When Ho$_{2}$Au$_{5}$F$_{21}$ (space group No. 2) is calculated with r2SCAN, the average Bader charge of Ho is 2.43 e, the average Bader charge of Au is 1.59 e and the average Bader charge of F is -0.61 e. We ran r2SCAN+rVV10 on Y$_{2}$NBr$_{3}$ (space group No. 12) and found that its in-plane electron mass is 1.4 m_e, its density of states effective mass for electrons is 1.5 m_e, its CB effective density of states at 300 K is 4.7e+19 cm^-3, its energy distance from the lowest conduction band to the next is 1.29 eV, its valence-band hole effective mass is 3.1 m_e and its effective mass of holes within the layers is 2.1 m_e. We ran r2SCAN on a $\mathrm{Va_{Ru}}^{×}$ center in YRu$_{2}$Si$_{2}$ (space group No. 139) (in the ruthenium-rich limit) and found that its defect formation energy without geometry optimisation is 2.74 eV and its change in net magnetisation is 0.0 μ_B. We ran r2SCAN+rVV10 on CaCu (space group No. 62) and found that its formation enthalpy is -0.1 eV/atom. When C$_{18}$H$_{12}$F$_{3}$NO$_{3}$ (space group No. 2) is calculated with r2SCAN+rVV10, the electron effective mass m$_{e}$* (10° off the b-axis) is 33 m_e and the electron effective mass along an axis tilted 24 degrees from [10−1] is 39 m_e. When CaMg$_{4}$Au$_{5}$ (space group No. 123) is calculated with r2SCAN, the total DOS at the Fermi energy calculated with SOC is 0.33 per eV per atom. When a vacancy of La next to a vacancy of O in hexagonal La2O3 (space group P-3m1) is calculated with HSE06, the total magnetic moment in charge state -1 is 0 μ_B, the total magnetic moment in charge state -2 is 1 μ_B and the total magnetic moment in charge state -3 is 0 μ_B. When Ca2CrO3(PO4) (space group Cm) is calculated with r2SCAN+U (remark: without LO-TO splitting), the ω$_{max}$(Γ) is 1064 1/cm. We ran HSE06 on Y$_{4}$PdAu$_{2}$Zn (space group No. 166) (+1% strain applied along the [11-20] axis) and found that its DOS within ~0.2 eV of E$_{F}$ is 0.442 states/eV per atom. When Y$_{4}$HfZn$_{5}$ (space group No. 123) is calculated with r2SCAN, the G is 40.8 GPa, the modulus of elasticity in tension is 103 GPa, the Poisson's coefficient ν is 0.27, the ρ is 6.64 g cm⁻³, the bulk modulus −V(∂P/∂V) is 73.9 GPa and the universal anisotropy index A^U is 0.77. We ran r2SCAN+rVV10 on Cs$_{5}$H$_{3}$I$_{2}$ (space group No. 12) and found that its Cs 5p orbital occupancy per atom is 6.0, its Cs 5p-band center vs. VBM (occupied states) is -8.36 eV, its H 1s orbital occupancy per atom is 1.6, its H 1s-band center vs. VBM (occupied states) is -0.36 eV, its I 5p orbital occupancy per atom is 5.7 and its I 5p-band center vs. VBM (occupied states) is -2.10 eV. We ran r2SCAN on half-Heusler HfIrSb (space group F-43m) and found that its electron Fröhlich parameter α$_{e}$ is 0.220, its polaronic binding energy of a conduction electron is 5.5 meV, its electron polaron effective mass is 0.23 m_e, its valence-band Fröhlich constant is 0.359, its h⁺ polaron binding energy is 9.1 meV and its m* (hole polaron) is 0.56 m_e. We ran r2SCAN+rVV10 and r2SCAN on SrAg$_{2}$SnSeS$_{3}$ (space group No. 1) and found that its Raman shift Δν̃ of the most intense peak is 336 1/cm, its percentage share of the strongest Raman line in the spectrum's area is 35, its scattering efficiency of the strongest Raman line is 4700 ×10⁻⁹ per cm per sr, its Raman scattering efficiency integrated over the whole spectrum is 13000 ×10⁻⁹ per cm per sr and its directionally averaged high-frequency permittivity is 6.71. We ran HSE06 on La$_{2}$Pd$_{4}$GaAl$_{3}$ (space group No. 21) and found that its DOS within ~0.4 eV of E$_{F}$ is 0.525 states/eV per atom. When Rb4Cd2PbGe (space group Amm2) is calculated with r2SCAN, the calculated smallest valence-to-conduction band separation at the same k-point is 0.47 eV and the calculated E$_{g}$ (with SOC) is 0.33 eV. When LaPd$_{4}$Al$_{3}$ (space group No. 166) is calculated with HISS, the atomic volume is 18 A^3/atom. We ran r2SCAN+rVV10 shifted to the HSE06 gap on CsLiSiP$_{2}$ (space group No. 12) and found that its long-wavelength refractive index is 2.54, its electronic contribution to the dielectric constant is 6.47, its index of refraction n for 589 nm light is 2.68, its double refraction at long wavelengths is 0.194, its Δn(589 nm) is 0.162 and its photon energy hν at the 1 per micron onset of direct absorption is 1.46 eV. We ran r2SCAN on LiHgPS$_{4}$ (space group No. 82) (T/K = 300) and found that its heat-carrier mean free path (median) is 31 nm, its median group speed of heat-conducting phonon modes is 1.7 km/s and its median τ$_{ph}$ (heat carriers) is 18 ps. We ran r2SCAN on LaPd$_{4}$Au (space group No. 65) and found that its absorption cross section per unit volume of a small sphere in water from 400 to 700 nm is 16 μm²/μm³ and its absorption cross section per unit volume of a small sphere in water from 700 to 1350 nm is 4.2 μm²/μm³. We ran r2SCAN+U shifted to the HSE06 gap on Mn3Cr2Nb(PO4)6 (space group P1) and found that its calculated onset energy in excess of the band gap E$_{g}$ is 0.01 eV, its photon energy hν at the 10 per micron onset of direct absorption is 1.55 eV, its direct absorption coefficient at 589 nm is 2.3 per μm and its theoretical maximum power conversion efficiency of a 0.5 μm thick solar cell from direct absorption is 27.6 %. We ran r2SCAN + spin-orbit coupling on electrons in Li3AlN2 (space group Ia-3) and found that its 900 K Seebeck coefficient when doped to 1e+18 carriers per cubic centimeter is -616 μV K⁻¹, its 900 K Seebeck coefficient when doped to 1e+19 carriers per cubic centimeter is -419 μV K⁻¹, its 900 K Seebeck coefficient when doped to 1e+20 carriers per cubic centimeter is -227 μV K⁻¹ and its 900 K Seebeck coefficient when doped to 1e+21 carriers per cubic centimeter is -76 μV K⁻¹. We ran r2SCAN on Tutton salt Rb$_{2}$Cu(SO$_{4}$)$_{2}$·6H$_{2}$O and found that its pressure coefficient of the band gap dE_g/dP is -66.3 meV/GPa, its calculated dE_g/d ln V is 1.77 eV, its calculated derivative of the smallest direct gap with respect to ln V is 1.77 eV and its bulk modulus −V(∂P/∂V) is 26.7 GPa. We ran r2SCAN on CaZnTeO$_{5}$ (space group No. 15) and found that its r2SCAN band gap without spin-orbit coupling is 2.65 eV. We ran r2SCAN on the (111) surface of Sc6Ni2In (space group Immm) (no spin) and found that its specific surface energy is 1.4 J m⁻². When Ga$_{3}$AlN$_{4}$ (space group No. 8) is calculated with r2SCAN, the Δa/a (%) per 1% ΔV/V is 0.34, the axial strain ε$_{b}$ (%) at a volume strain of 1% is 0.34 and the linear strain along c (%) per 1% increase in volume is 0.33. We ran r2SCAN on BaPd$_{3}$Ag$_{9}$ (space group No. 12) and found that its ρλ product along the least favorable axis is 18.7 ×10⁻¹⁶ Ω m². We ran LDA on MoTe$_{2}$ (molybdenum ditelluride) (space group No. 12) and found that its formation enthalpy is -0.2 eV/atom. As measured, MoTe2 (P21/m) has a formation enthalpy of -84 kJ/mol (powder, 298.15 K, quoted from O'Hare and Hope). We ran r2SCAN + spin-orbit coupling on electrons in the conduction band of Ba$_{2}$BiSbO$_{6}$ (space group No. 225) and found that its maximum PF/τ at 300 K is 10 ×10¹⁰ W/(m K² s), its maximum PF/τ at 600 K is 31 ×10¹⁰ W/(m K² s) and its maximum PF/τ at 900 K is 54 ×10¹⁰ W/(m K² s). When Ba$_{3}$(UO$_{2}$)$_{2}$(As$_{2}$O$_{7}$)(AsO$_{4}$)$_{2}$ (space group No. 15) is calculated with r2SCAN shifted to the HSE06 gap, the photon energy hν at the 1 per micron onset of direct absorption is 4.57 eV, the calculated onset energy in excess of the band gap E$_{g}$ is 0.05 eV, the photon energy hν at the 10 per micron onset of direct absorption is 5.01 eV, the direct absorption coefficient at 589 nm is 0.00 per μm and the theoretical maximum power conversion efficiency of a 0.5 μm thick solar cell from direct absorption is 0.0 %. We ran HSE06 on CuNiS$_{2}$ (space group No. 115) and found that its calculated smallest valence-to-conduction band separation at the same k-point is 0.42 eV. When Cu$_{2}$CdSiTeS$_{3}$ (space group No. 8) is calculated with HSE06, the magnetic moment is 0.0 μB per atom. When MgLu$_{3}$O (space group No. 221) is calculated with SCAN+rVV10, the formation enthalpy is -1.3 eV/atom.